Computed values

| Compound | Symmetry | Case | Functional | Remark | Result | lab value |
|---|---|---|---|---|---|---|
| Mg$_6$Sn$_5$Bi | Immm, orthorhombic | - | r²SCAN | - | compression modulus 50 GPa | - |
| beta-Yb$_2$Si$_2$O$_7$ | - | evaluated at temperature T = 600 K | r²SCAN | - | intragranular κ$_{lat}$ along the a axis (grain size 100 nm) 3.6 W m⁻¹ K⁻¹; lattice thermal conductivity along the b axis within a single 100 nm grain 2.1 W m⁻¹ K⁻¹; single-grain lattice thermal conductivity κ$_l$ (c axis, 100 nm grain) 2.7 W m⁻¹ K⁻¹ | - |
| Cu$_2$FeSiS$_4$ | I$\bar{4}$2m, tetragonal | - | r²SCAN | - | largest sphere-integrated spin magnetisation 3.23 μ_B | Cu2FeSiS4 (Pmn21): ordered moment 2.9 μB (for Fe, give or take 0.1, at 2 K, by neutron diffraction, on a powder) |
| Pt$_3$TeS$_3$Se$_2$ | P3m1, trigonal | - | r2SCAN+rVV10 | - | density of states N(E) averaged over approximately E$_F$ ± 0.2 eV 0.151 states/eV per atom | - |
| Li$_3$RhH$_4$ | Cmcm, orthorhombic | - | HSE | - | theoretical energy band gap 1.02 eV | - |
| CdZnSeS | R3m, rhombohedral | mobile electrons | r2SCAN + spin-orbit coupling | - | Seebeck coefficient (1e+18 cm⁻³ doping, 300 K) -246 μV K⁻¹; Seebeck coefficient (1e+19 cm⁻³ doping, 300 K) -90 μV K⁻¹; Seebeck coefficient (1e+20 cm⁻³ doping, 300 K) -25 μV K⁻¹ | - |
| HP-KB$_3$O$_5$ | - | - | r²SCAN | - | r.m.s. amplitude of vibration of oxygen parallel to the a axis at 298 K 0.085 Å; r.m.s. amplitude of vibration of oxygen parallel to the b axis at 298 K 0.078 Å; O c-axis RMS displacement at 298 K 0.086 Å | - |
| CaN6 | P21/m | - | SCAN+rVV10 | - | enthalpy of formation -0.27 eV atom⁻¹ | CaN6 (Fddd): formation enthalpy 3.5 kcal/mol, or 0.0217 eV/atom (298 K) |
| lanarkite (Pb$_2$O(SO$_4$)) | - | hole carriers | HSE06 + spin-orbit coupling | - | Seebeck coefficient (1e+18 cm⁻³ doping, 600 K) 744 μV K⁻¹; Seebeck coefficient (1e+19 cm⁻³ doping, 600 K) 545 μV K⁻¹; Seebeck coefficient (1e+20 cm⁻³ doping, 600 K) 348 μV K⁻¹; Seebeck coefficient (1e+21 cm⁻³ doping, 600 K) 160 μV K⁻¹ | - |
| Al$_2$Te$_2$IBr | Cm, monoclinic | - | r2SCAN+rVV10 | - | shortest Al–Br distance 2.27 Å; shortest Al–I distance 2.49 Å; shortest Al–Te distance 2.66 Å | - |
| Ge$_5$Si$_2$C | P3m1, trigonal | +1.5% [11$\bar{2}$0] uniaxial strain | GGA-PBEsol | - | lowest zone-center optical phonon frequency (negative if imaginary) 57.19 cm-1 | - |
| hexagonal VB$_2$ | - | - | r²SCAN | - | small-sphere absorption in water over the 400–700 nm range 17 μm²/μm³; small-sphere absorption in water over the 700–1350 nm range 3.6 μm²/μm³ | - |
| V$_2$Mn$_3$Au | P6$_3$/mmc, hexagonal | - | GGA-PBEsol | - | compression modulus 246 GPa | - |
| ordered SnSe$_{0.5}$S$_{1.5}$ | Cm, monoclinic | - | HSE06 + spin-orbit coupling | - | intrinsic σ/τ at 900 K 0.00029 ×10¹⁸ per Ω m s | - |
| C$_{22}$H$_{38}$O$_6$ | P1, triclinic | - | r2SCAN+rVV10 | - | conduction-band effective mass 7° off the bc-plane normal 2.0 mₑ; electron effective mass m$_e$* (4° off the b-axis) 11 mₑ | - |
| Zr$_3$InN$_2$ | P6$_3$/mmc, hexagonal | neutral missing N atom, pure-element reservoirs, 36-atom supercell | PET-OMat-S (machine-learned potential) | - | formation enthalpy 3.55 eV | - |
| Pt$_2$CoGa | I4/mmm, tetragonal | - | r²SCAN | - | shortest Pt–Co distance 2.67 Å; shortest Pt–Ga distance 2.67 Å | - |
| Zr$_8$Au | I4/mmm, tetragonal | - | MACE-MPA-0 (machine-learned potential) | doubtful: it relaxed to a cell whose proportions differ from the given one's by over 8% | enthalpy of formation -0.10 eV atom⁻¹ | - |
| CdGa$_4$P$_4$Se | R3m, rhombohedral | - | PET-OMAD-S (machine-learned potential) | - | lowest zone-center optical phonon frequency (negative if imaginary) 37.05 cm-1 | - |
| MgZn5 | Cmmm | - | r²SCAN | - | wavelength of the dip in R(λ) 490 nm; reflectivity at the dip 75 % | - |
| Cu6SnWSe8 | F-43m | - | r²SCAN | - | largest phonon frequency in the Brillouin zone 288 cm-1; mean phonon frequency 150 cm-1; first-moment Debye temperature 287 K; maximum phonon gap 25 cm-1; zero-point vibrational energy 27.9 meV/atom; specific heat at constant volume at 298 K 0.288 J/(g K) | - |
| ZnCr2GeO6 | R3 | - | r2SCAN+U | - | m$_h$* (ab plane) 8.6 mₑ; m$_h$* along c 5.5 mₑ | - |
| MoAs$_2$ | C2/m, monoclinic | Al-on-Mo substitution, substitution level 1/12 | HSE | - | substitutional energy 1.68 eV | - |
| LaYRu | I4mm, tetragonal | - | r2SCAN+rVV10 | - | V$_{zz}$ at the La nucleus -13.0 ×10²¹ V/m²; lanthanum electric field gradient (EFG) asymmetry parameter 0.00; La quadrupolar coupling magnitude 65.0 MHz; highest nuclear quadrupole resonance frequency of lanthanum 13.9 MHz; V$_{zz}$ at the Y nucleus -0.01 ×10²¹ V/m²; V$_{zz}$ at the Ru nucleus 5.56 ×10²¹ V/m² | - |
| CsRb$_2$RhO$_4$ | I$\bar{4}$m2, tetragonal | - | r²SCAN | - | net magnetic moment μ 0.25 μ_B/atom | - |
| SrNiRuGe2 | I-4m2 | +1.5% biaxial strain in the (001) plane | r²SCAN | - | density of states N(E) averaged over approximately E$_F$ ± 0.2 eV 0.394 states/eV per atom; E$_{strained}$ − E$_{unstrained}$ 4.521 meV/atom; average in-plane stress (σ$_{xx}$ + σ$_{yy}$)/2 (tensile > 0) 2.538 GPa | - |
| LiCuAl$_2$Se$_4$ | I$\bar{4}$2m, tetragonal | Ga-on-Al substitution, substitution level 1/8 | r²SCAN | - | theoretical largest energy gap near the Fermi level 1.581 eV; theoretical energy gap between occupied and unoccupied states 1.581 eV | - |
| Cs4HgP2 | R-3m | - | GGA-PBEsol | doubtful | direction-averaged optical dielectric constant 5.534; isotropic average of the lattice thermal conductivity tensor at 300 K 0.662 W m⁻¹ K⁻¹; basal-plane (⊥ c) lattice thermal conductivity at T = 300 K 0.683 W m⁻¹ K⁻¹; κ$_L$,c(300 K) 0.621 W m⁻¹ K⁻¹; κ$_l$,avg (300 K, no isotope scattering) 0.663 W m⁻¹ K⁻¹; static refractive index n(0) averaged over directions 2.352 | - |
| Mg$_4$TiSiO$_8$ | C2/m, monoclinic | neutral missing Mg atom (6-fold site), 28-site supercell | r²SCAN | - | average outward displacement of the defect's nearest neighbors 0.108 Å; largest displacement magnitude among host-lattice atoms 0.218 Å | - |
| CdHg$_2$Zn$_2$Se$_5$ | R3m, rhombohedral | under biaxial strain of +2.4% in the (0001) plane | r²SCAN | without LO-TO splitting | highest Γ-point phonon frequency 220 cm-1 | - |
| HfZr2TaN4 | P2/m | - | r²SCAN | - | imaginary part of the dielectric constant due to interband transitions at 3 eV 1.5; imaginary part of the dielectric constant due to interband transitions at 5 eV 3.1 | - |
| GaAl4As3Sb2 | I-4m2 | - | sX-LDA | - | theoretical largest energy gap near the Fermi level 1.199 eV; theoretical energy gap between occupied and unoccupied states 1.199 eV | - |